Calculated properties

When the (001) IrCo surface (Pnma, #62) (d_slab = 10.3 Å) is calculated with r2SCAN, the work function is 4.9 eV.
We ran MN15-L on 3R-niobium(IV) sulfide (R3m, #160) and found that its density of states within about 0.2 eV of the Fermi level is 0.927 states/eV per atom and its mean Fermi velocity is 2.161 10⁵ m/s.
When FeIr₇ (Fm3̄m, #225) is calculated with AM05 (remark: not the ground state), the spin polarisation near the Fermi level is 26.00 % and the largest spin moment on one atom is 2.711 μB.
We ran r²SCAN + SOC on Hg₃BeTe₄ (P4̄3m, #215) (remark: The undoped crystal's own electrons and holes change the coefficient by 10 μV/K or more up to 10¹⁹ per cm³ at 600 K and up to 10¹⁹ at 900 K, and the second set's often at heavier doping and lower temperature too. Those values, of which some even have their sign reversed, hang on the gap, and on giving electrons and holes the same relaxation time. r2SCAN usually makes a gap too narrow. HSE06 gives these bands a gap of 0.63 eV) and found that its undoped Seebeck coefficient (300 K) is -395 μV/K, its undoped Seebeck coefficient (600 K) is -191 μV/K and its undoped Seebeck coefficient (900 K) is -136 μV/K.
We ran r²SCAN+rVV10 on melt-quenched amorphous 35.1Ga₂O₃-37.8SiO₂-27WO₃ (mol%) (remark: a learned potential made the glass; the cells have voids) and found that its harmonic heat capacity (500 K) is 0.553 J/(g K) and its harmonic heat capacity (600 K) is 0.579 J/(g K).
We ran r²SCAN+U on NaCrAs₂O₇ (C2, #5) and found that its electron mass (at 26° from the normal to the ab plane) is 1.4 m_e, its electron mass (along b) is 2.3 m_e and its electron mass (at 4° from [10−1]) is 3.7 m_e.
We ran r²SCAN+U on Na₃Ni₅O₁₀ (P1̄, #2) and found that its energy above hull is 15 meV/atom and its density is 4.55 g/cm³.
We ran r2SCAN on Mg₂Pd₃Zn (P4/mmm, #123) (remark: metallic, and in good metals electrons carry most of the heat) and found that its electronic thermal conductivity by Wiedemann Franz at 300 K is 180 W/(m K), its bulk over shear modulus is 2.36, its longitudinal sound speed is 4.82 km/s, its transverse sound speed is 2.51 km/s, its mean sound speed is 2.81 km/s, its Debye temperature is 338 K and its minimum lattice thermal conductivity is 0.90 W/(m K).
When ZnAl₂GeN₄ (I4̄2m, #121) (calculated at 600 K) is calculated with r2SCAN, the lattice thermal conductivity within one 100 nm grain (a) is 18 W/(m K), the lattice thermal conductivity within one 100 nm grain (b) is 18 W/(m K) and the lattice thermal conductivity within one 100 nm grain (c) is 12 W/(m K).
When a tin-for-silicon substitution in melt-quenched amorphous Hf₁₈.₁₈Si₁₈.₁₈N₁₈.₁₈O₄₅.₄₅ is calculated with HSE06 (remark: this method failed its lab check in oxides; a learned potential made the glass), the standard deviation over sites of the transition level above valence band (0/-1) is 0.78 eV, the standard deviation over sites of the transition level above valence band (-1/-2) is 0.78 eV and the standard deviation over sites of the transition level above valence band (0/-2) is 0.72 eV.
When NbRuRhIr (Pmmm, #47) is calculated with r2SCAN, the elastic constant (C11) is 445 GPa, the elastic constant (C12) is 235 GPa, the elastic constant (C13) is 226 GPa, the elastic constant (C22) is 460 GPa, the elastic constant (C23) is 202 GPa and the elastic constant (C33) is 478 GPa.
We ran r²SCAN with HSE06 band edges on crystalline Ta₃Ni deposited on a-ZrO₂ (remark: a learned potential made the glass; doubtful) and found that its hole barrier is 4.105 eV.
When bismuth antimonide (R3̄m, #166) is calculated with HSE06, the calculated band gap with spin-orbit coupling is 0.00 eV.
When holes in ZnBe₃Te₄ (P4̄3m, #215) is calculated with HSE06 + SOC, the highest power factor over relaxation time (300 K) is 5.7 ×10¹⁰ W/(m K² s), the highest power factor over relaxation time (600 K) is 16 ×10¹⁰ W/(m K² s) and the highest power factor over relaxation time (900 K) is 31 ×10¹⁰ W/(m K² s).
We ran r2SCAN on Mg₂CuAu₃ (Cmmm, #65) and found that its colour CIELAB (L*) is 91, its colour CIELAB (a*) is -2, its colour CIELAB (b*) is 4 and its colour CIELAB (C*) is 4.
When defect chalcopyrite cadmium gallium telluride (I4̄, #82) is calculated with HSE06 + SOC, the undoped carriers of each sign (900 K) is 1.3e+15 per cm³.
We ran r2SCAN on Pr₂ZrS₅ (Pnma, #62) and found that its elastic constant (C11) is 108 GPa, its elastic constant (C12) is 72.5 GPa, its elastic constant (C13) is 40.4 GPa, its elastic constant (C22) is 165 GPa, its elastic constant (C23) is 67.4 GPa and its elastic constant (C33) is 137 GPa.
When ZnCoGeO₄ (P4₁22, #91) (calculated at 600 K) is calculated with r²SCAN+U, the lattice thermal conductivity within one 100 nm grain (a) is 4.6 W/(m K), the lattice thermal conductivity within one 100 nm grain (b) is 4.6 W/(m K) and the lattice thermal conductivity within one 100 nm grain (c) is 4.7 W/(m K).
When LaMg₂Ge₂ (P4/mmm, #123) is calculated with r2SCAN, the elastic constant (C11) is 128 GPa, the elastic constant (C12) is 43.0 GPa, the elastic constant (C13) is 22.3 GPa, the elastic constant (C33) is 160 GPa, the elastic constant (C44) is 40.4 GPa and the elastic constant (C66) is 57.7 GPa.
When B6O (R-3m) is calculated with r2SCAN, the bulk modulus is 237 GPa. Experiment gives it a bulk modulus of 243 GPa (polycrystal, 99% dense, pulse-echo ultrasound).
When CaAg₂Ge₂ (I4/mmm, #139) is calculated with r2SCAN (remark: metallic, and in good metals electrons carry most of the heat), the electronic thermal conductivity by Wiedemann Franz at 300 K is 63 W/(m K), the bulk over shear modulus is 2.27, the longitudinal sound speed is 4.24 km/s, the transverse sound speed is 2.23 km/s, the mean sound speed is 2.50 km/s, the Debye temperature is 272 K and the minimum lattice thermal conductivity is 0.65 W/(m K).
When In₄Sb₃As (P4̄3m, #215) is calculated with r²SCAN+rVV10 (remark: without LO-TO splitting), the top optical phonon is 197 cm⁻¹.
We ran r²SCAN+rVV10 on tritungsten carbide (Pnma, #62) (lattice parameters set to Cr₃C values) and found that its density of states within about 0.4 eV of the Fermi level is 0.362 states/eV per atom.
When Cu₂FeSiS₄ (I4̄2m, #121) (calculated at 300 K) is calculated with r2SCAN, the frequency below which heat is carried in 100 nm grains (50%) is 57 cm-1 and the frequency below which heat is carried in 100 nm grains (90%) is 125 cm-1.